## AlNi7P2 (I4/mmm, #139)
r2SCAN meta-GGA results
E_hull: 9 meV atom⁻¹
E_coh per atom: 4.82 eV per atom
D(E_F): 0.47 per eV per atom
unenhanced Sommerfeld coefficient γ: 11.1 mJ/(mol K²)
density: 7.30 g/cm^3

## In3NbTi4 (Cmmm, #65), double counting: fixed, bands: pbesol, kelvin: 600
PBEsol+DMFT at 600 K with a fixed double counting results
magnetic-ion character at the poorer band edge in DMFT, set to 0 if gapless or if a wide band determines the gap: 0.00 %
electronic heat capacity coefficient by DMFT: 9.52 mJ/(mol K²)

## LiNO2·H2O (P21/c, #14)
r2SCAN+rVV10 results
S_vib(50 K): 9.1 J/(mol K)
S_vib(100 K): 31.5 J/(mol K)
S_vib(200 K): 75.6 J/(mol K)
S_vib(298 K): 111.3 J/(mol K)
S_vib(600 K): 191.8 J/(mol K)
S_vib(1000 K): 263.2 J/(mol K)
experiment: standard entropy 121.3 J/(mol K) for LiH2NO3 (298.15 K, National Bureau of Standards evaluation of thermochemical measurements)

## Ca5FO12P3 (P63/m, #176)
r2SCAN meta-GGA results
constant-volume heat capacity at 50 K: 57 J/(mol K)
constant-volume heat capacity at 100 K: 164 J/(mol K)
constant-volume heat capacity at 200 K: 294 J/(mol K)
constant-volume heat capacity at 298 K: 368 J/(mol K)
constant-volume heat capacity at 600 K: 464 J/(mol K)
constant-volume heat capacity at 1000 K: 500 J/(mol K)
experiment: heat capacity 376 J/(mol K) (298.15 K, evaluated compilation)

## PrRhNiGeSb (P4/nmm), on the lattice of PrRhNiSnSb
PBEsol+DMFT results
electronic specific heat coefficient: 7.995 mJ/(mol K²)

## IrOs2Te6 (Pnma, #62), element: Te
r2SCAN, harmonic, at constant volume results
isochoric heat capacity at 298 K from r2SCAN harmonic lattice dynamics: 214.2 J/(mol K)

## TiV5C6 (C2/m)
r2SCAN meta-GGA results
E_hull: 60 meV atom⁻¹
E_coh per atom: 6.75 eV per atom
D(E_F): 0.51 per eV per atom
unenhanced Sommerfeld coefficient γ: 14.5 mJ/(mol K²)
density: 5.71 g/cm^3

## CuGa3Pd4Y2 (P-4m2, #115)
r2SCAN meta-GGA results
E_hull: 41 meV atom⁻¹
E_coh per atom: 4.46 eV per atom
D(E_F): 0.47 per eV per atom
unenhanced Sommerfeld coefficient γ: 11.0 mJ/(mol K²)
density: 8.12 g/cm^3

## As2RuSrV (I-4m2, #119)
r2SCAN meta-GGA results
E_hull: 57 meV atom⁻¹
E_coh per atom: 4.47 eV per atom
D(E_F): 0.35 per eV per atom
unenhanced Sommerfeld coefficient γ: 4.15 mJ/(mol K²)
density: 6.37 g/cm^3

## LaRhZn2 (Pmmn)
r2SCAN meta-GGA results
E_hull: 90 meV atom⁻¹
E_coh per atom: 3.62 eV per atom
D(E_F): 0.41 per eV per atom
unenhanced Sommerfeld coefficient γ: 3.84 mJ/(mol K²)
density: 7.99 g/cm^3

## FIrSe2 (R3m, #160)
r2SCAN+rVV10 results
S_vib(50 K): 14.4 J/(mol K)
S_vib(100 K): 42.4 J/(mol K)
S_vib(200 K): 91.2 J/(mol K)
S_vib(298 K): 126.0 J/(mol K)
S_vib(600 K): 192.0 J/(mol K)
S_vib(1000 K): 242.0 J/(mol K)

## Cs3InS3 (C2/m, #12)
r2SCAN+rVV10 results
S_vib(50 K): 73.5 J/(mol K)
S_vib(100 K): 151.9 J/(mol K)
S_vib(200 K): 254.1 J/(mol K)
S_vib(298 K): 319.2 J/(mol K)
S_vib(600 K): 438.2 J/(mol K)
S_vib(1000 K): 527.1 J/(mol K)

## FePt2Sn4 (R-3m, #166)
r2SCAN meta-GGA results
E_hull: 51 meV atom⁻¹
E_coh per atom: 4.48 eV per atom
D(E_F): 0.41 per eV per atom
unenhanced Sommerfeld coefficient γ: 6.72 mJ/(mol K²)
density: 10.42 g/cm^3
formation enthalpy with spin-orbit coupling: -0.309 eV per atom

## LaAu4Al8Si (P4mm)
r2SCAN meta-GGA results
E_hull: 12 meV atom⁻¹
E_coh per atom: 4.23 eV per atom
D(E_F): 0.27 per eV per atom
unenhanced Sommerfeld coefficient γ: 8.8 mJ/(mol K²)
density: 7.41 g/cm^3
formation enthalpy with spin-orbit coupling: -0.618 eV per atom

## BaAuGeTe3 (P21/m)
r2SCAN+rVV10 results
E_hull: 138 meV atom⁻¹
E_coh per atom: 3.58 eV per atom
D(E_F): 0.55 per eV per atom
unenhanced Sommerfeld coefficient γ: 7.74 mJ/(mol K²)
density: 7.04 g/cm^3
formation enthalpy with spin-orbit coupling: -0.645 eV per atom

## Al3Co2 (I4/mmm, #139)
PBEsol+DMFT results
electronic specific heat coefficient: 18.730 mJ/(mol K²)

## MgHf9Ga2Sb4 (I-42m), element: Sb
r2SCAN+rVV10, harmonic, at constant volume results
isochoric heat capacity at 298 K from r2SCAN harmonic lattice dynamics: 382 J/(mol K)

## CHf3N3Ti (Pm-3m, #221)
PET-OMAD-S (machine-learned potential) results
lowest optical phonon frequency at Γ (imaginary shown as negative): 146.5 1/cm
mean linear expansion coefficient α at room temperature: 6.741 10⁻⁶/K
heat-capacity-weighted average of the mode Grüneisen parameters at room temperature: 1.744
constant-pressure heat capacity (Cp) at room temperature: 155.52 J/(mol K)
S(298.15 K): 161.44 J/(mol K)

## Al4NiZn (I41/amd, #141)
r2SCAN meta-GGA results
E_hull: 9 meV atom⁻¹
E_coh per atom: 3.68 eV per atom
D(E_F): 0.30 per eV per atom
unenhanced Sommerfeld coefficient γ: 4.26 mJ/(mol K²)
density: 4.01 g/cm^3

## CuNi (Pmma, #51)
PBEsol+DMFT results
electronic specific heat coefficient: 8.734 mJ/(mol K²)

## Sb-Te-Ge-Se glass (23 at.% Te, 20 at.% Ge and 19 at.% Se, balance Sb)
r2SCAN+rVV10 results
remark: a learned potential made the glass
S_vib(300 K): 5.52 k_B per atom
E_ZPE: 20.9 meV atom⁻¹

## NbSnPtS6 (P3m1), at 2 GPa
PBEsol+DMFT results
electronic specific heat coefficient: 7.389 mJ/(mol K²)

## Au6Ga3La2 (R-3c, #167)
r2SCAN meta-GGA results
E_hull: 6 meV atom⁻¹
E_coh per atom: 4.03 eV per atom
D(E_F): 0.51 per eV per atom
unenhanced Sommerfeld coefficient γ: 13.2 mJ/(mol K²)
density: 12.37 g/cm^3
formation enthalpy with spin-orbit coupling: -0.696 eV per atom

## B27 BHf
r2SCAN meta-GGA results
S_vib(50 K): 2.8 J/(mol K)
S_vib(100 K): 11.8 J/(mol K)
S_vib(200 K): 29.0 J/(mol K)
S_vib(298 K): 43.2 J/(mol K)
S_vib(600 K): 73.6 J/(mol K)
S_vib(1000 K): 98.0 J/(mol K)

## AuHf2Ti (P4/mmm, #123)
r2SCAN meta-GGA results
E_hull: 85 meV atom⁻¹
E_coh per atom: 5.48 eV per atom
D(E_F): 0.87 per eV per atom
unenhanced Sommerfeld coefficient γ: 8.20 mJ/(mol K²)
density: 12.83 g/cm^3
formation enthalpy with spin-orbit coupling: -0.291 eV per atom

## Li4O5U (I4/m, #87)
r2SCAN, harmonic results
upper-to-lower edge frequency ratio of the lowest phonon band gap (r2SCAN, 1 if no gap): 1
phonon zero-point energy computed with the r2SCAN functional: 62.6 meV atom⁻¹
r2SCAN phonon entropy S_ph(298 K): 192 J/(mol K)

## AuBaSr2 (R-3m, #166)
r2SCAN meta-GGA results
E_hull: 42 meV atom⁻¹
E_coh per atom: 2.67 eV per atom
D(E_F): 0.41 per eV per atom
unenhanced Sommerfeld coefficient γ: 3.92 mJ/(mol K²)
density: 4.33 g/cm^3
formation enthalpy with spin-orbit coupling: -0.406 eV per atom

## GeMoNi (P-6m2, #187)
PBEsol+DMFT results
electronic specific heat coefficient: 9.051 mJ/(mol K²)

## B2Pd3 (Pmn21, #31)
PET-MAD, harmonic, at constant volume, on a structure that the potential relaxed and DFT didn't results
harmonic heat capacity at 298 K by a learned potential: 102.0 J/(mol K)

## CaGe4O9 (C2, #5)
r2SCAN meta-GGA results
S_vib(50 K): 14 J/(mol K)
S_vib(100 K): 57 J/(mol K)
S_vib(200 K): 158 J/(mol K)
S_vib(298 K): 246 J/(mol K)
S_vib(600 K): 447 J/(mol K)
S_vib(1000 K): 613 J/(mol K)

## FeGe (C2/m)
r2SCAN meta-GGA results
S_vib(50 K): 4.8 J/(mol K)
S_vib(100 K): 18.8 J/(mol K)
S_vib(200 K): 44.4 J/(mol K)
S_vib(298 K): 62.4 J/(mol K)
S_vib(600 K): 96.0 J/(mol K)
S_vib(1000 K): 121.2 J/(mol K)
experiment: FeGe (cubic B20, P213): standard entropy 65.7 J/(mol K) (single crystal, 298 K, integration of measured specific heat)

## Cr2Mn3V4 (P-3m1, #164)
r2SCAN meta-GGA results
E_hull: 42 meV atom⁻¹
E_coh per atom: 4.04 eV per atom
D(E_F): 0.42 per eV per atom
unenhanced Sommerfeld coefficient γ: 9.00 mJ/(mol K²)
density: 6.74 g/cm^3